Computed values

formula; symmetry; case; theory; mean atomic volume [Å^3/atom]; experiment
cubic aluminum monophosphide; -; -; GFN1-xTB (tight binding); 21; -
LiInI2; I4/mcm; -; r²SCAN+rVV10; 32; -
wurtzite gallium mononitride; -; at p = 3 GPa; GFN1-xTB (tight binding); 13; GaN (P63mc) at ambient pressure: volume 11.52 Å³/atom (diffraction)
TiAl2Si; I-4m2; -; GGA-PBE; 15; -
RbAgMnF6; F-43m; -; r²SCAN+U; 16; -
TaWCo6; P-6m2; -; WC; 11; -
cubic K8SeTe3; Pm-3m, no. 221; -; PBEsol+D3(BJ); 39; -
tetragonal F5YZn; I-4m2, no. 119; -; GGA-PBE; 18; -
trigonal AcAlSi2; P-3m1, no. 164; -; r²SCAN; 23; -
rhombohedral LaO2Rb; R-3m, no. 166; at p = 2.5 GPa; AM05; 19; LaO2Rb (R-3m) at ambient pressure: volume 19.82 Å³/atom (diffraction)
normal spinel magnesium aluminium oxide; -; under uniaxial strain of -1% in the [001] direction; rigid-ion Morse (force field); 9; unstrained MgAl2O4 (Fd-3m): volume 9.87 Å³/atom (diffraction)
monoclinic SmNbO4 (samarium orthoniobate); P2_1/c, no. 14; -; r²SCAN; 13; -